DFT results

4H-zinc sulfide by PET-OMAD-S (machine-learned potential) -> bulk modulus B 76 GPa [lab value: ZnS (F-43m): bulk modulus = 77.1 GPa]
L12 Pd3Sn (No. 221), constrained to the Pd3Pb lattice by DFT (LDA) -> bulk modulus B 152 GPa
KYTe2 (No. 166) by PET-OMAD-S (machine-learned potential) -> bulk modulus B 29 GPa
MgIr (No. 221) by DFT-PBE -> bulk modulus B 144 GPa
SrPbHf2O6 (No. 25) by MACE-MPA-0 (machine-learned potential) -> bulk modulus B 149 GPa
rock-salt silver bromide (No. 225) by DFT-PBE -> bulk modulus B 41 GPa [lab value: bulk modulus = 40.6 GPa]
NaLi3O2 (Pn-3m) by DFT-PBEsol -> bulk modulus B 71 GPa
lithium fluoride (LiF) (No. 225), external pressure of 10 GPa by DFT-PBE -> bulk modulus B 107 GPa [lab value: LiF (rocksalt, Fm-3m) at ambient pressure: bulk modulus = 67.1 GPa (293 K)]